r²SCAN+U run on hübnerite (MnWO4) finished: shear modulus = 54.6 GPa, Young's modulus = 145 GPa, Poisson's ratio = 0.33, ρ_calc = 7.22 g cm⁻³, modulus of hydrostatic compression = 137 GPa, A^U = 0.83; vs expt.: density 7 g/cm³ (huebnerite), bulk modulus 131 GPa (single crystal, high-pressure single-crystal diffraction of Macavei and Schulz)
r2SCAN run on Ag4BiSb (F-43m) finished: electronic DOS at the Fermi energy = 0.31 per eV per atom
HSE06 run on MoSeS (P-3m1), Tm_{Mo} (remark: further charges may be stable; 4f levels left out) finished: (0/-1) level relative to the valence band maximum = 0.23 eV, (0/-1) level's depth below the conduction band minimum = 1.03 eV
r2SCAN run on BaLaRh2In4 (Amm2) finished: unscreened Drude plasma frequency ħω_p = 3.42 eV, lowest of the three principal unscreened plasma energies = 3.20 eV, lowest plasmon energy ħω_pl = 11.41 eV, solar absorptivity of the opaque material = 46 %, visible light transmission (VLT) through a 10 nm film = 24 %, spectral width of the hyperbolic regime = 0.00 eV
r2SCAN run on NbPd12In3 (P4/mmm) finished: lightness (L*) = 84, a* = 0.00, b* coordinate in CIELAB colour space = 6, C* (CIELAB color) = 6
r2SCAN run on LaIr3AuB (P6/mmm) finished: average Bader charge of La = 1.70 e, average Bader charge of Ir = -0.47 e, average Bader charge of Au = -0.47 e, average Bader charge of B = 0.18 e
r²SCAN+rVV10 run on platinum(001)/zircon-type yttrium phosphate (100) interface finished: interfacial separation = 1.96 Å
r2SCAN run on KCuO (I4/mmm), at 300 K finished: lattice thermal conductivity κL of an individual 100 nm crystallite along the a axis = 2.2 W m⁻¹ K⁻¹, single-grain lattice thermal conductivity κl (b axis, 100 nm grain) = 2.2 W m⁻¹ K⁻¹, intragrain lattice thermal conductivity along c for a grain size of 100 nm = 2.1 W m⁻¹ K⁻¹